B2CTe in I-42d, at 5 GPa
functional: r2SCAN meta-GGA
calculated E_gap: 0.42 eV

nitronium nitrate (N₂O₅) in P6₃/mmc
functional: HSE06+D3
calculated E_gap: 2.94 eV

rhombohedral Ta₂Cr₃Ru in R3̄m
functional: AM05
calculated E_gap: 0.00 eV

Rb4B9S9 in P-1
functional: r2SCAN meta-GGA
calculated E_gap: 3.43 eV

trigonal ThSiBr in P3̄m1
functional: HSE06 hybrid DFT
calculated E_gap: 0.00 eV

monoclinic CoRu₂Ir₃ in P2₁/m
functional: r2SCAN meta-GGA
calculated E_gap: 0.00 eV

monoclinic Ni₃AgPb₂Bi in Cm
functional: DFT (PBEsol)
calculated E_gap: 0.00 eV

tetragonal AgPuMo₂O₈ in I4̄
functional: HSE06 hybrid DFT
calculated E_gap: 2.30 eV

Li4SiGeS6 in Cm, +3% biaxial strain in the (001) plane
functional: vdW-DF-cx
calculated E_gap: 1.19 eV

monoclinic AuAsSe in P2₁/m, at 1.5 gigapascals
functional: HSE06 hybrid DFT
calculated E_gap: 0.00 eV

tetragonal LaCuOSe in P4/nmm, based on the r2SCAN crystal structure
functional: HISS
calculated E_gap: 3.17 eV
expt.: band gap = 2.8 eV (direct)

rhombohedral P₂TeSe₆ in R3
functional: HSE06 hybrid DFT
calculated E_gap: 1.84 eV

rhombohedral LaAlO₃ in R3̄c
functional: HISS
calculated E_gap: 6.09 eV
expt.: band gap = 5.6 eV (single crystal, optical measurement)

tetragonal Ti₂Zn₅Sn in P4/mmm
functional: r2SCAN meta-GGA
calculated E_gap: 0.00 eV

rhombohedral Cs₂Rb₂CdP₂ in R3̄m
functional: HSE06 hybrid DFT
calculated E_gap: 1.40 eV

triclinic C₁₇H₁₆N₄O₂ in P1̄
functional: HSE06 hybrid DFT
calculated E_gap: 4.88 eV

orthorhombic Zr₃Ga in Pmmn, keeping the Ti₃Ga lattice
functional: HSE06 hybrid DFT
calculated E_gap: 0.00 eV

HgCd2Se3 in Cc
functional: BEEF-vdW
calculated E_gap: 0.00 eV

cubic SrF2 in Fm-3m
functional: GW (G0W0 from r2SCAN)
calculated E_gap: 11.09 eV

orthorhombic perovskite AgNbO₃ in Pbcm, based on the r2SCAN crystal structure
functional: PBE0
calculated E_gap: 3.90 eV
expt.: optical gap = 2.8 eV (roughly, at an unstated temperature, by optical absorption, on a polycrystal)

tetragonal Cs₂TeI₄Cl₂ in I4/mmm
functional: HSE06 hybrid DFT
calculated E_gap: 1.92 eV

Al2PAs in R-3m
functional: r2SCAN meta-GGA
calculated E_gap: 0.60 eV

Be3ZnSe4 in P-43m, at 5 GPa
functional: DFT-LDA
calculated E_gap: 2.64 eV

rhombohedral RbK(BF₄)₂ in R3̄m
functional: HSE06 hybrid DFT
calculated E_gap: 10.30 eV